The measured first electron affinity of dysprosium (Dy) is 0.015 eV. The first electron affinity of ytterbium (Yb) is not positive, as its atom forms no stable anion. The first electron affinity of lutetium (Lu) is 0.24 eV. The first electron affinity of hafnium (Hf) is 0.18 eV.